First-principles data

When Li4FeH6 [Im-3m] is calculated with r2SCAN, the energy above the ground-state hull is 11 meV per atom, the atomisation energy per atom is 2.66 eV/atom and the D_calc is 1.58 g cm⁻³.

When Cs₃LuF₆ [Fm3̄m] is calculated with r2SCAN, the conduction-band effective mass is 0.47 m₀.

When Sr₂ScZrAs₄ [P2/m] is calculated with r²SCAN+rVV10, the DOS at E_F is 0.32 per eV per atom.

When MgLi₂SiS₂Se₂ [Pm] (ordered, space group Pm, 50% unlike pairs) is calculated with PET-MAD-S 1.6 (machine-learned potential), the formation energy per atom is -1.24 eV/atom.

When KNiPO₄ [Pna2₁] is calculated with r²SCAN+U, the conduction-band effective mass is 36.00 m₀.

When Sr₄SeS₃ [C2/m] is calculated with r2SCAN, the LTC in the direction of easiest heat flow at 300 K from the phonon Boltzmann equation at the r2SCAN level is 7.14 W m⁻¹ K⁻¹.

We ran r²SCAN+rVV10 on VTe₄I [P1̄] and found that its E_vac − E_CBM (monolayer) is 4.51 eV, its out-of-plane distance between a layer's outermost nuclei is 4.36 Å, its layer-to-layer distance in the crystal is 6.84 Å and its shortest interlayer contact is 3.74 Å.

When Zr₅Ge₃C [P6₃/mcm] is calculated with r2SCAN, the D_calc is 7.11 g cm⁻³, the E_hull (compound itself excluded from the hull) is -13 meV per atom, the atomisation energy per atom is 6.26 eV/atom and the Fermi-level density of states is 0.58 per eV per atom.

When RuCu₃Al₅ [I4̄m2] (uniaxial strain ε = -1.2% along [100]) is calculated with PBEsol+DMFT, the largest long-lived d-shell local moment in the paramagnetic state is 0.249 μ_B, the max. instantaneous d moment is 1.521 μ_B and the m*/m_band is 1.144.

When 1T-HfS2 [P-3m1] (+0.75% biaxial strain in the (0001) plane) is calculated with r²SCAN+D3(BJ) (remark: without LO-TO splitting), the top zone-centre optical mode is 335 cm-1. As measured, unstrained HfS2 (1T, P-3m1) has a highest zone-centre phonon of 340.2 cm⁻¹ (300 K, Raman scattering).

When Ga₂Ti₃V₂O₁₂ [C2/m] is calculated with r²SCAN+U, the formation energy per atom is -2.75 eV/atom.

We ran HSE06 on a neutral Si vacancy (next to 1 Si and 3 Sn) in Sn5Ge3Si4 [P1] (24-atom cell) and found that its computed HOMO-LUMO gap is 0.000 eV.

When HgMoO₄ [C2/c] is calculated with r2SCAN, the Hg RMS displacement per axis at 298 K is 0.101 Å, the Mo RMS displacement per axis at 298 K is 0.085 Å and the O RMS displacement per axis at 298 K is 0.113 Å.

We ran r²SCAN+U+rVV10 on Ga₂TiF₆ [P3̄m1] and found that its conduction-band effective mass is 17.00 m₀.

We ran r2SCAN on chalcopyrite CuAlTe₂ and found that its lowest optical phonon frequency at Γ (imaginary shown as negative) is 61.21 cm-1, its average lattice thermal conductivity at 300 K is 10.14 W m⁻¹ K⁻¹, its κ_ph(300 K) perpendicular to the c axis is 10.13 W m⁻¹ K⁻¹, its lattice thermal conductivity in the c direction at 300 K is 10.17 W m⁻¹ K⁻¹ and its mean κ_lat of the monoisotopic crystal at T = 300 K is 10.40 W m⁻¹ K⁻¹. In the lab, CuAlTe2 (I-42d) shows a thermal conductivity of 0.032 W/(cm K) (chalcopyrite), a thermal conductivity of 0.0325 W/(cm K) (chalcopyrite) and a thermal conductivity of 5.6 W/(m K) (300 K, less the electrons' part).

When Ba₂PtRhN₂ [Pmmm] is calculated with r2SCAN, the elastic constant C11 is 256 GPa, the elastic constant C12 is 45.9 GPa, the elastic constant C13 is 46.6 GPa, the elastic constant C22 is 267 GPa, the elastic constant C23 is 58.1 GPa and the elastic constant C33 is 126 GPa.